{"compound": "BaGa2Al4", "system": "thin (110)-oriented layer, about 9 Å thick (on the ordered crystal's own axes), with In for the outermost Ga", "method": "MS-B86bl", "computed band gap [eV]": 0.00}
{"compound": "IrAgS4", "space_group": "P2/m", "method": "PBE0", "computed band gap [eV]": 1.21}
{"compound": "Rb2YAcS4", "space_group": "P2/m", "method": "HSE", "computed band gap [eV]": 3.40}
{"compound": "Ba24Th7PaSbS55", "space_group": "Cm", "method": "HSE", "computed band gap [eV]": 1.69}
{"compound": "LiAcSnSe3", "space_group": "P21/m", "method": "r2SCAN+rVV10", "computed band gap [eV]": 1.58}
{"compound": "Cs3Pb2PaS6", "space_group": "C2/m", "method": "HSE", "computed band gap [eV]": 2.64}
{"compound": "Sb2SeTe2", "space_group": "C2/m", "method": "r2SCAN+D3(BJ)", "computed band gap [eV]": 0.20, "measured": "Sb2SeTe2 (alloy, R-3m): band gap 0.24 eV (300 K, infrared transmission)"}
{"compound": "Ti2IrAl", "space_group": "F-43m", "method": "r²SCAN", "computed band gap [eV]": 0.00}
{"compound": "YTc2O8", "space_group": "P-3m1", "method": "HSE", "computed band gap [eV]": 0.00}
{"compound": "CaNiH3", "space_group": "Pm-3m", "method": "r²SCAN", "computed band gap [eV]": 0.00}
{"compound": "Rb2Ce2MgSe6", "space_group": "C2/m", "method": "HSE", "computed band gap [eV]": 2.04}
{"compound": "PdZnF6", "space_group": "R-3", "method": "HSE", "computed band gap [eV]": 3.73}
{"compound": "CsCr3S3", "space_group": "P63/m", "method": "HSE", "computed band gap [eV]": 1.87}
{"compound": "Hf3SnS5Se3", "space_group": "P3m1", "method": "GW (G0W0 from r2SCAN)", "computed band gap [eV]": 1.42}
{"compound": "Co2RhSi", "space_group": "P21/m", "method": "r²SCAN", "computed band gap [eV]": 0.00}
{"compound": "NpSi3", "space_group": "P4/mmm", "system": "+0.8% biaxial strain in the (001) plane", "method": "GGA-PBEsol", "computed band gap [eV]": 0.00}
{"compound": "ScIrSeS2", "space_group": "Pnma", "method": "HSE06+D3", "computed band gap [eV]": 1.81}
{"compound": "PdRh2Te6", "space_group": "P-31m", "method": "HSE", "computed band gap [eV]": 0.00}
{"compound": "KBeAs", "space_group": "P-6m2", "method": "HSE", "computed band gap [eV]": 1.69}
{"compound": "InZnGaAl2", "space_group": "I4mm", "method": "HSE", "computed band gap [eV]": 0.00}
{"compound": "Ti3GeO8", "space_group": "C222", "method": "HSE", "computed band gap [eV]": 3.96}
{"compound": "Ag2InGaTe4", "space_group": "I-42m", "method": "HSE", "computed band gap [eV]": 0.65, "measured": "AgGa0.5In0.5Te2 (alloy, I-42d): band gap 1.12 eV (film, 295 K, optical absorption edge)"}
{"compound": "güggenite (Cu2MgO3)", "method": "HSE", "computed band gap [eV]": 3.58, "measured": "band gap 1.0 eV"}
{"compound": "TiNb3S4Se4", "space_group": "P3m1", "system": "at 6 GPa", "method": "HSE06+D3(BJ)", "computed band gap [eV]": 0.00}
{"compound": "Sr4As", "space_group": "Pm-3m", "system": "on the lattice of Ba4As", "method": "HSE", "computed band gap [eV]": 0.00}
{"compound": "U2RuGa8", "space_group": "P4/mmm", "system": "+2.4% uniaxial strain along [001], other dimensions held", "method": "r²SCAN", "remark": "not the ground state", "computed band gap [eV]": 0.00}
{"compound": "AgCd2CoF8", "space_group": "Cmmm", "method": "r2SCAN+U", "computed band gap [eV]": 0.00}
{"compound": "Na2ZnSiS2Se2", "space_group": "Fmm2", "system": "+2.4% biaxial strain in the (010) plane", "method": "GLLB-SC", "computed band gap [eV]": 2.68}
{"compound": "RbYZnSe3", "space_group": "Cmcm", "method": "HSE", "computed band gap [eV]": 3.05}
{"compound": "TiGeSe4", "space_group": "Cmc21", "method": "r2SCAN+rVV10", "computed band gap [eV]": 0.40}
{"compound": "TlHgAs3S6", "space_group": "P21/c", "method": "HSE", "computed band gap [eV]": 2.39}
{"compound": "Cd2Hg3STe4", "space_group": "R3m", "method": "HSE", "computed band gap [eV]": 0.18}